Computed values

| crystal | space group | case | method | remark | result | experiment |
|---|---|---|---|---|---|---|
| Ir4P4TeS3 | R3 | - | HSE06 | - | maximum zone-centre vibrational frequency of the computational cell 462.3 cm⁻¹; ΔH_mix relative to IrPTe (P213) and IrPS (P213) 77.71 meV per atom | - |
| V2Fe3Ru3 | R3m | - | r²SCAN | - | ρλ figure of merit along the worst transport axis 26.7 ×10⁻¹⁶ Ω m²; spin polarisation of the current -7 % | - |
| Sr5Si7 | P-62m | - | r²SCAN | metallic, and in good metals electrons carry most of the heat | ratio of bulk modulus to shear modulus 1.72; P-wave velocity V_P 5.24 km/s; sound velocity v_T (shear mode) 3.00 km/s; average speed of sound 3.33 km/s; Θ_D 337 K; κ_ph,min 0.72 W m⁻¹ K⁻¹ | - |
| SrCa₂TeN₄ | Pmn2₁ | - | PET-MAD-S 1.6 (machine-learned potential) | - | polycrystalline shear modulus in the Voigt-Reuss-Hill approximation 25.95 GPa; Hill Young's modulus E_H 70.03 GPa; Poisson's ratio (Voigt–Reuss–Hill average) 0.350; longitudinal wave speed c_L in a polycrystal 5.307 km/s; shear sound speed (polycrystalline) 2.552 km/s; θ_D from elastic constants 324.1 K | - |
| CaMg₅As₄ | P3̄m1 | +2% (0001) biaxial strain | HSEsol | - | calculated band-gap energy 1.4 eV | - |
| UB2 | P6/mmm | - | r²SCAN | - | shear modulus μ 214 GPa; Young's modulus of elasticity 476 GPa | shear modulus = 145.5 GPa (polycrystal, resonant ultrasound), Young's modulus = 316.3 GPa (polycrystal, resonant ultrasound) |
| HfRh₂Cu | Fm3̄m | - | PBEsol | without LO-TO splitting | top zone-centre optical mode 178 cm⁻¹ | - |
| AlCr₃VTe₈ | R3m | - | r2SCAN with spin–orbit coupling | - | orbital contribution to the V magnetic moment with spins oriented along the c axis -0.033 μ_B; m_orb(V) for M ∥ a -0.038 μ_B | - |